Simulation summary

Crystal  Symmetry  System  Theory  Result  expt.
BiTaS4  C2/m, no. 12  -  DFT (LDA)  volume per atom 21.8 Å3/atom  -
ordered Cd0.5Zn0.5Se  Pmn21, no. 31  -  r²SCAN and r²SCAN+rVV10  ε(0) 9.6  -
Sr2Mg6RhIr  Fm-3m, no. 225  -  DFT (r2SCAN)  average volume of strontium atoms by Bader partitioning 23.9 Å3; average volume of magnesium atoms by Bader partitioning 11.8 Å3; average volume of rhodium atoms by Bader partitioning 68.9 Å3; average volume of iridium atoms by Bader partitioning 70.7 Å3  -
γ-Ag2WO4  Fd-3m  -  hybrid DFT (HSE06)  computed direct band gap 3.31 eV; computed electronic band gap E_g with SOC included 3.22 eV; computed smallest same-k valence-to-conduction gap with SOC 3.22 eV  band gap 3.21 eV (powder, diffuse reflectance)
Pmn21 Te2SO7(010) on F-43m YNiSb(100)  -  -  r²SCAN+rVV10  work of separation (WoS) 0.53 J m⁻²; minimum interfacial distance 2.30 Å; interfacial dipole energy 1.07 eV  -
CaPaUS6  P-31c, no. 163  -  r²SCAN+rVV10  magnetic moment 0.11 μB/atom  -
AuCrSnSe3  Cmcm, no. 63  T = 300 K  DFT (r2SCAN)  frequency below which phonons contribute 50% of κ_L in 100 nm grains 42 cm-1; frequency below which phonons contribute 90% of κ_L in 100 nm grains 125 cm-1  -
Ir2CoAl3  P4/mmm, no. 123  -  DFT (PBEsol)  aggregate shear-wave velocity V_S 3.375 km/s; Debye temperature from elastic constants 478.9 K  -